First-principles data

Yb7Ni4Sn13 (P4/m)
functional: r2SCAN
shear modulus: 34.7 GPa
E: 89.0 GPa
Poisson ratio (ν): 0.28
mass per unit volume: 8.89 g/cm³
bulk modulus: 68.3 GPa
A^U: 0.11

FeRuP (Pnma)
functional: r2SCAN
shear modulus: 106 GPa
E: 272 GPa
Poisson ratio (ν): 0.29
mass per unit volume: 8.82 g/cm³
bulk modulus: 213 GPa
A^U: 0.06

ZrIrIn (P-62m)
functional: r2SCAN
shear modulus: 60.3 GPa
E: 161 GPa
Poisson ratio (ν): 0.33
mass per unit volume: 11.7 g/cm³
bulk modulus: 156 GPa
A^U: 0.57

Na$_{2}$TlBi (Pmmn, orthorhombic)
functional: r²SCAN+rVV10
shear modulus: 18 GPa
E: 44 GPa

Magnéli phase Ti$_{6}$O$_{11}$ (P$\bar{1}$, triclinic)
functional: r²SCAN+U
shear modulus: 93.8 GPa
E: 243 GPa
Poisson ratio (ν): 0.30
mass per unit volume: 4.25 g/cm³
bulk modulus: 197 GPa
A^U: 0.32

PbFe$_{3}$O(PO$_{4}$)$_{3}$ (P2$_{1}$/m, monoclinic)
functional: r²SCAN+U
shear modulus: 42.8 GPa
E: 111 GPa
Poisson ratio (ν): 0.30
mass per unit volume: 4.50 g/cm³
bulk modulus: 85.2 GPa
A^U: 0.94

VMnGaC (P$\bar{3}$m1, trigonal)
functional: r2SCAN
shear modulus: 115 GPa
E: 283 GPa
Poisson ratio (ν): 0.23
mass per unit volume: 6.75 g/cm³
bulk modulus: 174 GPa
A^U: 0.06

Rh$_{6}$SbTe$_{15}$ (R3, rhombohedral)
functional: r2SCAN
shear modulus: 48 GPa
E: 116 GPa

NaCl-type strontium monoxide
functional: r²SCAN+rVV10
shear modulus: 61 GPa
E: 152 GPa
observed: shear modulus 58.7 GPa, Young's modulus 143 GPa (cubic, 293 K, polycrystal average from single-crystal data)

Sr2Pd3Sn (R-3m)
functional: r2SCAN
shear modulus: 25.2 GPa
E: 68.3 GPa
Poisson ratio (ν): 0.35
mass per unit volume: 7.71 g/cm³
bulk modulus: 76.4 GPa
A^U: 1.1

C$_{6}$H$_{4}$CuN$_{5}$ (P$\bar{1}$, triclinic)
functional: r²SCAN+rVV10
shear modulus: 11.6 GPa
E: 30.0 GPa
Poisson ratio (ν): 0.29
mass per unit volume: 2.19 g/cm³
bulk modulus: 18.0 GPa
A^U: 7.2

Nb$_{3}$Co$_{3}$C (Fd$\bar{3}$m, cubic)
functional: r2SCAN
shear modulus: 88 GPa

β-beryllium
functional: r2SCAN
shear modulus: 87.5 GPa
E: 215 GPa
Poisson ratio (ν): 0.23
mass per unit volume: 1.92 g/cm³
bulk modulus: 134 GPa
A^U: 8.9
observed: density 1.806 g/cm³ (bcc, 1523 K); Be (P63/mmc): shear modulus 140 GPa (293 K), Young's modulus 290 GPa (293 K), bulk modulus 109 GPa (298 K); Be (hexagonal, P63/mmc): Poisson's ratio 0.05

MoCoB (Pnma, orthorhombic)
functional: r2SCAN
shear modulus: 195 GPa
E: 489 GPa
Poisson ratio (ν): 0.25
mass per unit volume: 9.11 g/cm³
bulk modulus: 329 GPa
A^U: 0.20

NbSbO$_{5}$ (C2/c, monoclinic)
functional: r2SCAN
shear modulus: 101 GPa
E: 259 GPa

Mo$_{2}$CuGa$_{5}$ (P$\bar{4}$m2, tetragonal)
functional: r2SCAN
shear modulus: 100 GPa
E: 249 GPa
Poisson ratio (ν): 0.24
mass per unit volume: 8.67 g/cm³
bulk modulus: 160 GPa
A^U: 0.30

Sb$_{3}$O$_{4}$F (P2$_{1}$/c, monoclinic)
functional: r2SCAN
shear modulus: 17.3 GPa
E: 41.8 GPa
Poisson ratio (ν): 0.21
mass per unit volume: 5.36 g/cm³
bulk modulus: 22.8 GPa
A^U: 0.80

Fe$_{7}$Sb$_{10}$O$_{18}$Br$_{8}$ (P$\bar{1}$, triclinic)
functional: r²SCAN+U+rVV10
shear modulus: 14.2 GPa
E: 37.2 GPa
Poisson ratio (ν): 0.31
mass per unit volume: 5.20 g/cm³
bulk modulus: 28.1 GPa
A^U: 6.2

ordered Ba$_{1.5}$Sr$_{0.5}$Ni (C2/m, monoclinic)
functional: r²SCAN+rVV10
shear modulus: 7.7 GPa
E: 19.1 GPa
Poisson ratio (ν): 0.25
mass per unit volume: 4.10 g/cm³
bulk modulus: 11.8 GPa
A^U: 1.3

beta-disodium diuranate
functional: r2SCAN
shear modulus: 38.5 GPa
E: 97.9 GPa
Poisson ratio (ν): 0.27
mass per unit volume: 6.57 g/cm³
bulk modulus: 59.4 GPa
A^U: 1.2
observed: Na2U2O7 (clarkeite, R-3m): density 6.39 g/cm³

CaPt$_{2}$Au$_{4}$ (I4/mmm, tetragonal)
functional: r2SCAN
shear modulus: 36.9 GPa
E: 102 GPa
Poisson ratio (ν): 0.38
mass per unit volume: 15.6 g/cm³
bulk modulus: 145 GPa
A^U: 1.2

Y$_{6}$Si$_{2}$PSe$_{3}$ (C2/m, monoclinic)
functional: r2SCAN
shear modulus: 51.9 GPa
E: 127 GPa
Poisson ratio (ν): 0.22
mass per unit volume: 4.86 g/cm³
bulk modulus: 76.1 GPa
A^U: 0.47

Ba$_{3}$Pt$_{2}$Au (Cmmm, orthorhombic)
functional: r2SCAN
shear modulus: 18.0 GPa
E: 47.8 GPa
Poisson ratio (ν): 0.33
mass per unit volume: 9.53 g/cm³
bulk modulus: 46.0 GPa
A^U: 0.20

B1 sodium bromide
functional: r²SCAN+rVV10
shear modulus: 14.6 GPa
E: 36.4 GPa
Poisson ratio (ν): 0.25
mass per unit volume: 3.33 g/cm³
bulk modulus: 24.3 GPa
A^U: 0.58
observed: shear modulus 11.6 GPa, Young's modulus 30 GPa (polycrystal, 298 K), Poisson's ratio 0.264 (isotropic average of measured elastic constants), density 3.202 g/cm³ (B1), bulk modulus 19.4 GPa (single crystal, 298 K, from single-crystal elastic constants)